Simulation summary

Crystal & Space group & Theory & Remark & Result & lab value \\
\hline
RbGdHgS3 & Cmcm & HSE06 & - & calculated direct gap E_g^dir 2.92 eV; calculated electronic band gap E_g with SOC included 2.87 eV & - \\
LaSbS₃ & Pnma & HSE06 & - & calculated direct gap E_g^dir 1.82 eV & - \\
Ba2HfTiO6 & P4mm & HSE06 & - & calculated direct gap E_g^dir 4.14 eV; calculated electronic band gap E_g with SOC included 4.10 eV; ρ_calc 7.22 g/cm³; ΔE vs. competing phases 1 meV atom⁻¹ & BaHf0.5Ti0.5O3 (alloy, amorphous): optical gap = 4.6 eV (film, direct allowed transition fit, spectroscopic ellipsometry) \\
Li₃Fe₂RhO₆ & C2/m & HSE06 & - & calculated direct gap E_g^dir 3.04 eV & - \\
CuCdPtTiO₆ & P222₁ & HSE06 & - & calculated direct gap E_g^dir 2.74 eV & - \\
La3AlTiSe7 & P63 & r²SCAN+rVV10 & - & calculated direct gap E_g^dir 0.33 eV & - \\
(N₂H₆)(C₂O₂N₈) & P1̄ & HSE06 & - & calculated direct gap E_g^dir 4.49 eV; calculated electronic band gap E_g with SOC included 4.40 eV & - \\
SrAl₂O₄ & P2₁ & BLYP & - & calculated direct gap E_g^dir 4.26 eV & band gap = 6.5 eV \\
CaLaMgTaO₆ & P2₁ & HSE06 & - & calculated direct gap E_g^dir 6.05 eV & - \\
C₁₈H₉Cl₂N₃O₃ & P1̄ & HSE06 & - & calculated direct gap E_g^dir 3.98 eV; calculated electronic band gap E_g with SOC included 3.92 eV & - \\
RbMnCl3 & Pm-3m & r²SCAN+U & - & calculated direct gap E_g^dir 4.85 eV & - \\
CoAlCr4S8 & F-43m & HSE06 & - & calculated direct gap E_g^dir 1.36 eV & - \\
LaBS₃ & C2/m & HSE06 & - & calculated direct gap E_g^dir 2.85 eV; calculated electronic band gap E_g with SOC included 2.85 eV & LaBS3 (Pna21): band gap = 2.9 eV (powder, diffuse reflectance), band gap = 3.18 eV \\
VP₄O₁₂ & P2₁ & HSE06 & - & calculated direct gap E_g^dir 3.14 eV & - \\
Tl₅PuTe₄ & C2/m & HSE06 & - & calculated direct gap E_g^dir 0.81 eV & - \\
Ga2GeTe & I-42d & HSE06 & - & calculated direct gap E_g^dir 1.13 eV; calculated electronic band gap E_g with SOC included 0.94 eV; calculated smallest direct gap including spin–orbit coupling (SOC) 0.94 eV & - \\
MgTa₂O₆ & P4₂/mnm & HSE06 & - & calculated direct gap E_g^dir 4.50 eV; calculated electronic band gap E_g with SOC included 4.46 eV; ρ_calc 7.82 g/cm³; ΔE vs. competing phases -37 meV atom⁻¹ & band gap = 4.28 eV (absorption edge in optical transmission) \\
Rb₂Nb₆VCl₁₈ & R3̄ & r²SCAN+U & - & calculated direct gap E_g^dir 1.14 eV & - \\
RbAgSe & P6₃/mmc & HSE06 & - & calculated direct gap E_g^dir 1.13 eV; calculated electronic band gap E_g with SOC included 1.10 eV & - \\
LaPrGeCl₂ & P3m1 & HSE06 & 4f levels left out & calculated direct gap E_g^dir 0.87 eV & - \\
ordered Mg₀.₆Hg₀.₄Se & I4̄m2 & HSE06 & - & calculated direct gap E_g^dir 1.45 eV; calculated electronic band gap E_g with SOC included 1.35 eV & - \\
Cd₂ZnTe₂Se & Cmc2₁ & GW (G0W0@r²SCAN) & - & calculated direct gap E_g^dir 2.00 eV; Z factor at the valence band edge 0.77; renormalisation factor Z at the conduction-band minimum 0.80; calculated electronic band gap E_g with SOC included 1.81 eV; calculated smallest direct gap including spin–orbit coupling (SOC) 1.81 eV & - \\
BaPdPtO₆ & P312 & HSE06 & - & calculated direct gap E_g^dir 1.21 eV & - \\
CaO & P6₃/mmc & r2SCAN & - & calculated direct gap E_g^dir 4.67 eV & CaO (NaCl type, Fm-3m): smallest direct gap = 6.88 eV (single crystal, 2 K, direct gap at X point) \\
Tl2Ge2Se5 & C2/c & HSE06 & - & calculated direct gap E_g^dir 2.25 eV; calculated electronic band gap E_g with SOC included 2.04 eV & Tl2Ge2Se5 (monoclinic): band gap = 2.0 eV \\
MgSe & I4/m & HSE06 & - & calculated direct gap E_g^dir 3.75 eV; calculated electronic band gap E_g with SOC included 3.69 eV & MgSe (zinc blende, F-43m): band gap = 4.05 eV (300 K); MgSe (zincblende, F-43m): band gap = 4.0 eV \\
Zn₂NBr & Pna2₁ & r2SCAN & - & calculated direct gap E_g^dir 2.54 eV & band gap = 3.28 eV \\
C₁₂H₁₆N₆O₂ & C2/c & HSE06 & - & calculated direct gap E_g^dir 3.94 eV; calculated electronic band gap E_g with SOC included 3.92 eV & - \\
BeCdGe₂As₄ & I4̄ & HSE06 & - & calculated direct gap E_g^dir 1.17 eV & - \\
Li25MnO13 & C2/m & HSE06 & - & calculated direct gap E_g^dir 2.30 eV; ρ_calc 2.21 g/cm³; ΔE vs. competing phases 71 meV atom⁻¹ & - \\
AuRhCl₄ & C2/c & HSE06 & - & calculated direct gap E_g^dir 3.25 eV; calculated electronic band gap E_g with SOC included 3.00 eV; calculated smallest direct gap including spin–orbit coupling (SOC) 3.09 eV & - \\
BiScS₃ & P2₁/m & HSE06 & - & calculated direct gap E_g^dir 2.07 eV; calculated electronic band gap E_g with SOC included 1.40 eV; calculated smallest direct gap including spin–orbit coupling (SOC) 1.72 eV & - \\